Computed values

| Compound | Space group | Case | Theory | Remark | Result | experiment |
|---|---|---|---|---|---|---|
| IrRh2Al3 | P4/mmm | (101) surface, 11.3 Å film | DFT-HSE06 | - | density of states within about 0.2 eV of the Fermi level 0.176 states/eV per atom | - |
| Ca2IrO3 | Immm | - | DFT-HSE06 | - | density of states within about 0.2 eV of the Fermi level 0.266 states/eV per atom | - |
| Ti5Se4 | I4/m | (001) surface, 6.9 Å film | DFT-r2SCAN | - | density of states within about 0.2 eV of the Fermi level 1.036 states/eV per atom | - |
| Zn4S2SeTe | P4mm | - | DFT (LDA) | - | density of states within about 0.2 eV of the Fermi level 0.124 states/eV per atom | - |
| NbIr | P2_1/m | - | DFT-PBEsol | - | density of states within about 0.2 eV of the Fermi level 0.694 states/eV per atom; mean Fermi velocity 4.678 10⁵ m/s; Drude plasma energy (mean over directions) 5.678 eV; resistivity times mean free path, ρλ (mean over directions) 8.742 10⁻¹⁶ Ω m² | - |
| ScZnAlSn | Pmmm | - | DFT-PBEsol | - | density of states within about 0.2 eV of the Fermi level 0.427 states/eV per atom; mean Fermi velocity 6.207 10⁵ m/s; shear modulus (Hill average) 45.02 GPa; Young's modulus (Hill average) 113.8 GPa; Poisson's ratio (Hill average) 0.264; longitudinal speed of sound in a polycrystal 4.911 km/s | - |
| TiNb2RuN4 | P-3m1 | - | r2SCAN-L | - | density of states within about 0.2 eV of the Fermi level 0.676 states/eV per atom | - |
| SrPtAl | P-62m | on the lattice of CaPtAl | HSE12s | - | density of states within about 0.2 eV of the Fermi level 0.399 states/eV per atom | - |
| Mo2Co3Ni3 | P-6m2 | using the Mo2Ru3Ni3 cell parameters | DFT-PBEsol | - | density of states within about 0.2 eV of the Fermi level 1.148 states/eV per atom | - |
| Zr2Cu2GeSiSb2 | P-4m2 | - | DFT-r2SCAN | - | density of states within about 0.2 eV of the Fermi level 0.191 states/eV per atom; shear modulus (Hill average) 55.38 GPa; Young's modulus (Hill average) 141.9 GPa; elastic constant C11 195.7 GPa; elastic constant C12 75.84 GPa; elastic constant C13 79.28 GPa | - |
| TaZr3CN3 | Pmm2 | using the HfZr3CN3 cell parameters | DFT-r2SCAN | doubtful: the k-mesh, or the interpolation on it, may be too coarse | density of states within about 0.2 eV of the Fermi level 0.330 states/eV per atom | - |
| Ti2BP | P63/mmc | - | DFT (LDA) | - | density of states within about 0.2 eV of the Fermi level 0.313 states/eV per atom | - |
| Bi2AsSeCl | I-4m2 | under an applied pressure of 0.5 GPa | DFT-PBEsol | - | density of states within about 0.2 eV of the Fermi level 0.120 states/eV per atom | - |
| Y2C electride | R-3m | - | DFT-PBEsol | - | density of states within about 0.2 eV of the Fermi level 0.921 states/eV per atom; mean Fermi velocity 2.246 10⁵ m/s | - |
| Hf2SeS | Imma | - | DFT-r2SCAN | - | density of states within about 0.2 eV of the Fermi level 0.379 states/eV per atom; shear modulus (Hill average) 52.52 GPa; Young's modulus (Hill average) 132.1 GPa; Poisson's ratio (Hill average) 0.257; longitudinal speed of sound in a polycrystal 3.949 km/s; transverse speed of sound in a polycrystal 2.258 km/s | - |
| Mg2SnHg2S5 | R3m | under an applied pressure of 4 GPa | DFT-HSE06 | - | density of states within about 0.2 eV of the Fermi level 0.115 states/eV per atom | - |
| Zr5Al2Ge3 | R-3m | - | HSEsol | - | density of states within about 0.2 eV of the Fermi level 0.344 states/eV per atom | - |
| Nb5Mo3 (110) surface | P4/mmm | film thickness 6.8 Å | DFT-HSE06 | doubtful | density of states within about 0.2 eV of the Fermi level 0.760 states/eV per atom | - |
| LaCoAl | Pbcm | (100) surface, 16.7 Å film | vdW-DF3-opt1 | - | density of states within about 0.2 eV of the Fermi level 0.796 states/eV per atom | - |
| Sc2PBi | P63/mmc | at 1 GPa | r2SCAN+SOC | - | density of states within about 0.2 eV of the Fermi level 0.468 states/eV per atom | - |
| CaLaTeSe | R3m | - | DFT-r2SCAN | - | density of states within about 0.2 eV of the Fermi level 0.460 states/eV per atom; mean Fermi velocity 4.935 10⁵ m/s; Drude plasma energy (mean over directions) 3.425 eV; Drude plasma energy (in the basal plane) 3.628 eV; Drude plasma energy (along c) 2.977 eV; resistivity times mean free path, ρλ (mean over directions) 22.76 10⁻¹⁶ Ω m² | - |
| Co2Pt2Cu3 | C2/m | ε_biax = +0.75% in the (001) plane | DFT-r2SCAN | - | density of states within about 0.2 eV of the Fermi level 0.623 states/eV per atom; spin polarisation near the Fermi level -50.28 %; largest spin moment on one atom 2.001 μB | - |
| Ru2Cu | I4/mmm | - | HSE03+SOC | - | density of states within about 0.2 eV of the Fermi level 0.571 states/eV per atom; mean Fermi velocity 5.911 10⁵ m/s | - |
| Fe2AlB2 MAB phase | - | shear strain of +3.6% between the [100] and [001] directions | DFT-PBEsol | - | density of states within about 0.2 eV of the Fermi level 0.510 states/eV per atom; spin polarisation near the Fermi level -11.30 %; largest spin moment on one atom 1.206 μB; energy relative to the unstrained cell 6.737 meV/atom; shear stress 6.727 GPa | unstrained Fe2AlB2 (orthorhombic Fe2AlB2 type, Cmmm): ordered moment = 1.4 μB (for Fe, neutron powder diffraction) |
| ZrNb4Mn5 | P4/mmm | - | DFT-PBEsol | - | density of states within about 0.2 eV of the Fermi level 0.598 states/eV per atom; shear modulus (Hill average) 86.10 GPa; Young's modulus (Hill average) 228.6 GPa; elastic constant C11 425.8 GPa; elastic constant C12 122.5 GPa; elastic constant C13 119.6 GPa | - |
| Ni2PtAl3 | P3m1 | - | r2SCAN+SOC | - | density of states within about 0.2 eV of the Fermi level 0.461 states/eV per atom | - |
| Mg2Pd5Al (100) surface | Pbam | film thickness 5.4 Å | DFT-HSE06 | - | density of states within about 0.2 eV of the Fermi level 0.279 states/eV per atom | - |
| IrInO4 (001) surface | P2/c | film thickness 5.3 Å | DFT-PBEsol | - | density of states within about 0.2 eV of the Fermi level 0.697 states/eV per atom | - |
| ZrTa2Mo | P4/mmm | - | vdW-DF3-opt1 | - | density of states within about 0.2 eV of the Fermi level 1.200 states/eV per atom; mean Fermi velocity 4.114 10⁵ m/s | - |
| MgY3C | Pm-3m | +2% axial strain in the [110] direction | DFT-r2SCAN | - | density of states within about 0.2 eV of the Fermi level 1.209 states/eV per atom; energy relative to the unstrained cell 2.918 meV/atom; uniaxial stress, positive in tension 1.950 GPa | - |
| VTaRh6 | P4/mmm | - | r2SCAN+SOC | - | density of states within about 0.2 eV of the Fermi level 0.487 states/eV per atom | - |
| Y2VCu3 | R-3m | - | HSE12s | - | density of states within about 0.2 eV of the Fermi level 0.470 states/eV per atom; spin polarisation near the Fermi level -32.20 %; largest spin moment on one atom 3.033 μB | - |